honeycomb IrNa2O3 by AM05 => average volume per atom 11.4 A^3/atom
trigonal Sc3SBr4Cl3 (P3m1) by r2SCAN+rVV10 => average volume per atom 26.9 A^3/atom
TaW5Mo4 (P4/mmm) by DFT (r2SCAN) (remark: metallic, and in good metals electrons carry most of the heat) => Pugh ratio (K/G) 2.12, longitudinal elastic wave velocity (v_l) 5.54 km/s, v_t 2.98 km/s, average sound velocity 3.33 km/s, Debye temperature T_D 393 K, lower limit of lattice thermal conductivity 1.0 W/m·K
monoclinic MoUO5 (C2/c) by r2SCAN+U => average volume per atom 13.7 A^3/atom; vs lab value: MoUO5 (Pcca): volume 13.80 Å³/atom (293 K, diffraction)
rhombohedral NiInO3 (R3c), (11-20) facet, film 10.4 angstroms in thickness by PBEsol+U => maximum atom-resolved spin moment 1.244 μ_B
CePuMg2Hg4 (R-3m) by DFT (r2SCAN) => ω_p 2.79 eV, Fermi-surface rms average of v_F 3.16 ×10⁵ m/s, electrical resistivity times electron MFP 23.3 ×10⁻¹⁶ Ω m², smallest principal plasma frequency 2.59 eV, Drude plasma energy (maximum over directions) 2.88 eV, product of resistivity and electron mean free path along the most favourable axis 22.2 ×10⁻¹⁶ Ω m²
monoclinic Y7LaO12 (C2/c), samarium atom occupying a lanthanum lattice site by r2SCAN with HSE06 band edges => number of unpaired spins in the 0 charge state (4f electrons not counted) 0.00, number of unpaired spins in the -1 charge state (4f electrons not counted) 1
hexagonal GaHfNi2 (P63/mmc) by DFT (r2SCAN) => Ga 4p electron count per atom (filled states) 2.6, occupied Ga 4p band center relative to the Fermi level -3.25 eV
Heusler ZnCo2Ge, (111) facet, terminated by a half-occupied layer of Zn over Co by DFT (r2SCAN) => vacuum work function 4.25 eV
monoclinic Fe2La2Si2B (C2/m) by DFT (r2SCAN) (remark: The state that began with all its spins parallel has lost its moments, and lies 47 meV per spin above this order in r2SCAN, which is far less than parallel spins do in the model. So its spins don't follow the model, and none of these values can be relied on) => ⟨μ_spin(Fe)⟩ including induced moments 1.01 μ_B
Ge0.32As0.07Se0.61 glass by r2SCAN with HSE06's shift (remark: a learned potential made the glass; this method failed a lab check: Tauc gap, between like materials) => calculated band gap energy by the Tauc method 1.526 eV
In0.55Ga0.45O1.5 glass by r2SCAN+rVV10 (remark: a learned potential made the glass; this method failed its lab check; its conductivities tend to be low) => harmonic (Allen-Feldman) thermal conductivity at 100 K 0.458 W/m·K, harmonic (Allen-Feldman) thermal conductivity at 150 K 0.606 W/m·K, harmonic (Allen-Feldman) thermal conductivity at 200 K 0.706 W/m·K, harmonic (Allen-Feldman) thermal conductivity at 250 K 0.776 W/m·K, harmonic (Allen-Feldman) thermal conductivity at 400 K 0.882 W/m·K, harmonic (Allen-Feldman) thermal conductivity at 500 K 0.914 W/m·K
orthorhombic CaHF3 (Cmce) by DFT (r2SCAN) => average Bader charge of Ca 1.71 e, average Bader charge of H 0.74 e, average Bader charge of F -0.81 e
tetragonal Al2Zr2Mg (P4/mbm) by DFT (r2SCAN) => enthalpy of formation -0.36 eV/atom
orthorhombic Y3SiN2 (Pmmn), (102) facet by r2SCAN+rVV10 => vacuum work function 2.98 eV
monoclinic Bi2Ca2TeSe3Br2 (Cm) by DFT (r2SCAN) => enthalpy of formation -1.33 eV/atom